formula & symmetry & theory & result & measured \\
\hline
Zn₁₂Al₁₇ & I-43m, no. 217 & r2SCAN meta-GGA & E above hull 61 meV atom⁻¹; cohesive energy of the solid 2.65 eV atom⁻¹; density of states at the Fermi energy 0.30 per eV per atom; Sommerfeld constant without mass enhancement 20.3 mJ/(mol K²); density 4.59 g/cc & - \\
NiPt & Cm, no. 8 & r2SCAN meta-GGA & E above hull 39 meV atom⁻¹; cohesive energy of the solid 5.26 eV atom⁻¹; density of states at the Fermi energy 0.75 per eV per atom; Sommerfeld constant without mass enhancement 3.52 mJ/(mol K²); density 15.9 g/cc; ΔEf with SOC -0.084 eV atom⁻¹ & NiPt (P4/mmm): formation enthalpy -19 kJ/mol (298 K, calorimetry); Pt0.5Ni0.5 (alloy, disordered fcc, Fm-3m): Sommerfeld coefficient 12.81 mJ/(mol K²) (polycrystal, disordered, low-temperature specific heat) \\
Y₃Ni₃Ge & C2/m, no. 12 & r2SCAN meta-GGA & E above hull 73 meV atom⁻¹; cohesive energy of the solid 4.83 eV atom⁻¹; density of states at the Fermi energy 0.68 per eV per atom; Sommerfeld constant without mass enhancement 11.20 mJ/(mol K²); density 6.35 g/cc & - \\
Ca₂MgPd₂ & C2/c, no. 15 & r2SCAN meta-GGA & E above hull 9 meV atom⁻¹; cohesive energy of the solid 3.46 eV atom⁻¹; density of states at the Fermi energy 0.43 per eV per atom; Sommerfeld constant without mass enhancement 5.10 mJ/(mol K²); density 4.62 g/cc & - \\
FePd₁₂Al₃ & P4/mmm, no. 123 & r2SCAN meta-GGA & E above hull 40 meV atom⁻¹; cohesive energy of the solid 4.53 eV atom⁻¹; density of states at the Fermi energy 0.72 per eV per atom; Sommerfeld constant without mass enhancement 27.0 mJ/(mol K²); density 10.14 g/cc & - \\
LaRhPt₂Ga₄ & R-3m, no. 166 & r2SCAN meta-GGA & E above hull 106 meV atom⁻¹; cohesive energy of the solid 4.82 eV atom⁻¹; density of states at the Fermi energy 0.32 per eV per atom; Sommerfeld constant without mass enhancement 6.08 mJ/(mol K²); density 10.63 g/cc; ΔEf with SOC -0.795 eV atom⁻¹ & - \\
Nb₃V₅Ir₄B₈ & Pm, no. 6 & r2SCAN meta-GGA & E above hull 81 meV atom⁻¹; cohesive energy of the solid 6.78 eV atom⁻¹; density of states at the Fermi energy 0.51 per eV per atom; Sommerfeld constant without mass enhancement 24.2 mJ/(mol K²); density 10.64 g/cc; ΔEf with SOC -0.751 eV atom⁻¹ & - \\
Ag₂Zn₃ & Immm, no. 71 & r2SCAN meta-GGA & E above hull 46 meV atom⁻¹; cohesive energy of the solid 2.03 eV atom⁻¹; density of states at the Fermi energy 0.27 per eV per atom; Sommerfeld constant without mass enhancement 3.20 mJ/(mol K²); density 8.87 g/cc & - \\
Y20Si12C & P2/m & r2SCAN meta-GGA & E above hull 4 meV atom⁻¹; cohesive energy of the solid 5.21 eV atom⁻¹; density of states at the Fermi energy 0.52 per eV per atom; Sommerfeld constant without mass enhancement 40.3 mJ/(mol K²); density 4.44 g/cc & - \\
Fe₃IrSi₄ & R3, no. 146 & r2SCAN meta-GGA & E above hull 35 meV atom⁻¹; cohesive energy of the solid 5.34 eV atom⁻¹; density of states at the Fermi energy 0.46 per eV per atom; Sommerfeld constant without mass enhancement 8.72 mJ/(mol K²); density 8.38 g/cc; ΔEf with SOC -0.356 eV atom⁻¹ & - \\
PdAu₂ & C2/m, no. 12 & r2SCAN meta-GGA & E above hull 5 meV atom⁻¹; cohesive energy of the solid 3.75 eV atom⁻¹; density of states at the Fermi energy 0.32 per eV per atom; Sommerfeld constant without mass enhancement 2.25 mJ/(mol K²); density 16.69 g/cc; ΔEf with SOC -0.105 eV atom⁻¹ & - \\
WIr₂Al₈ & Immm, no. 71 & r2SCAN meta-GGA & E above hull 17 meV atom⁻¹; cohesive energy of the solid 5.21 eV atom⁻¹; density of states at the Fermi energy 0.15 per eV per atom; Sommerfeld constant without mass enhancement 3.7 mJ/(mol K²); density 7.85 g/cc; ΔEf with SOC -0.562 eV atom⁻¹ & - \\
TaNbVW & Pmmm, no. 47 & r2SCAN meta-GGA & E above hull 79 meV atom⁻¹; cohesive energy of the solid 6.79 eV atom⁻¹; density of states at the Fermi energy 0.74 per eV per atom; Sommerfeld constant without mass enhancement 7.00 mJ/(mol K²); density 12.76 g/cc; ΔEf with SOC -0.033 eV atom⁻¹ & TaNbVW (Im-3m): density 12.65 g/cm³ (polycrystal, as-cast) \\
Hf₅NbSi₄ & P4/m, no. 83 & r2SCAN meta-GGA & E above hull 3 meV atom⁻¹; cohesive energy of the solid 6.54 eV atom⁻¹; density of states at the Fermi energy 0.52 per eV per atom; Sommerfeld constant without mass enhancement 12.3 mJ/(mol K²); density 10.37 g/cc; ΔEf with SOC -0.853 eV atom⁻¹ & - \\
MoCo₅ & P-62m, no. 189 & r2SCAN meta-GGA & E above hull 174 meV atom⁻¹; cohesive energy of the solid 4.70 eV atom⁻¹; density of states at the Fermi energy 0.95 per eV per atom; Sommerfeld constant without mass enhancement 13.38 mJ/(mol K²); density 9.55 g/cc & - \\
Sr₂IrPd₃Ge₄ & P-4m2, no. 115 & r2SCAN meta-GGA & E above hull 35 meV atom⁻¹; cohesive energy of the solid 4.55 eV atom⁻¹; density of states at the Fermi energy 0.45 per eV per atom; Sommerfeld constant without mass enhancement 10.6 mJ/(mol K²); density 8.35 g/cc; ΔEf with SOC -0.688 eV atom⁻¹ & - \\